DFT results

G0W0 from r2SCAN predicts that BaLaGaO4 (P212121) (start: r²SCAN) has a least direct gap by G0W0 from r2SCAN of 6.28 eV and an excess of the least direct gap over the band gap by G0W0 from r2SCAN of 0.00 eV.
r2SCAN+rVV10 predicts that a neutral Cd monovacancy (VCd) in ThCdNAs (R-3m, #166) (pure-element reservoirs, 32-atom supercell) has a formation energy of 1.6 eV.
r2SCAN+rVV10 predicts that a HgZn<sub>3</sub>Se<sub>4</sub>(010) slab (Pmn2<sub>1</sub>, #31) (top layer HgZnSe, then Se) has a surface energy of 0.4 J/m².
r2SCAN+rVV10 predicts that P-3m1 MgCl2(0001) on F-43m BN(110) has a work of separation of 0.233 J/m², a shortest distance across of 3.31 Å and an interface dipole of -0.00665 eV.
DFT (r2SCAN) gives Y<sub>4</sub>Co<sub>2</sub>Ga<sub>5</sub> (P2/m, #10) a nearest neighbours (Co–Co) of 2.35 Å, a nearest neighbours (Co–Ga) of 2.66 Å, a nearest neighbours (Ga–Ga) of 2.69 Å and a nearest neighbours (Y–Co) of 2.83 Å.
DFT (r2SCAN) gives Sc<sub>2</sub>Ti<sub>3</sub>TaN<sub>6</sub> (C2/m, #12) an electrons per atom (filled shells, N 2p) of 4.2 and a band centre from the Fermi level (filled shells, N 2p) of -5.33 eV.
DFT (r2SCAN) gives LaYSn6 (P4/mmm) a states at the Fermi level per eV per atom of its element (La 5d) of 0.54, a states at the Fermi level per eV per atom of its element (La 4f) of 0.24, a states at the Fermi level per eV per atom of its element (Y 4d) of 0.53, a states at the Fermi level per eV per atom of its element (Sn 5s) of 0.10 and a states at the Fermi level per eV per atom of its element (Sn 5p) of 0.47.
DFT (r2SCAN) gives Cr<sub>4</sub>Ir<sub>5</sub>Zn (P4/mmm, #123) a bulk modulus of 228 GPa.
r2SCAN+rVV10 gives melt-quenched amorphous Ta–Al–Hf–O (19.8 at.% Ta, 5.9 at.% Al, 5.3 at.% Hf and 69 at.% O) (remark: a learned potential made the glass) a mean Born charge (Al) of 3.26 e, a mean Born charge (Hf) of 5.10 e, a mean Born charge (O) of -2.34 e and a mean Born charge (Ta) of 5.80 e.
DFT (r2SCAN) predicts that LaAsO (P2<sub>1</sub>/m, #11) has a unscreened plasma energy of free electrons of 2.08 eV, a least unscreened plasma energy over polarisations of 0.36 eV, a lowest plasmon of 14.11 eV, a sunlight absorbed by an opaque piece of 68 %, a daylight through a 10 nm film of 79 % and a width of hyperbolic range of 0.93 eV.
r2SCAN+rVV10 with HSE06 band edges predicts that a Se-on-Sn antisite defect (SeSn) in Zr<sub>3</sub>Sn<sub>2</sub>Se<sub>8</sub> (C2/m, #12) (Δμ at the growth limit of lowest defect ΔH<sub>f</sub>) (remark: further charges may be stable) has a formation energy with Fermi level in mid gap of 1.18 eV.
r2SCAN+rVV10 predicts that SrAl2Br8 (P2/c) has a mean Bader charge (Sr) of 1.62 e, a mean Bader charge (Al) of 2.36 e and a mean Bader charge (Br) of -0.79 e.
DFT (r2SCAN) gives Ba<sub>2</sub>RhPdIn<sub>6</sub> (Immm, #71) a mean Bader basin volume (Ba) of 30.4 Å³, a mean Bader basin volume (Rh) of 22.8 Å³, a mean Bader basin volume (Pd) of 22.8 Å³ and a mean Bader basin volume (In) of 29.2 Å³.
DFT (r2SCAN) predicts that a neutral Co vacancy in Ta2Co (I4/mcm) (Co-rich) has a unrelaxed formation energy of 2.66 eV and a change of net moment of 0.0 μB.
In the lab, CuCd(SeO3)2 (P21/c) shows a volume of 14.13 Å³/atom (293 K, diffraction). revPBE predicts that CuCd(SeO<sub>3</sub>)<sub>2</sub> (P2<sub>1</sub>/c, #14) (remark: it relaxed far from the starting structure) has a volume of 18 Å³ per atom.
DFT (r2SCAN) gives Ba<sub>8</sub>Ir<sub>2</sub>Au (C2/m, #12) an electrons per atom (filled shells, Ba 5p) of 6.0, a band centre from the Fermi level (filled shells, Ba 5p) of -14.25 eV, an electrons per atom (filled shells, Ir 5d) of 8.9, a band centre from the Fermi level (filled shells, Ir 5d) of -1.81 eV, an electrons per atom (filled shells, Au 5d) of 9.9 and a band centre from the Fermi level (filled shells, Au 5d) of -4.61 eV.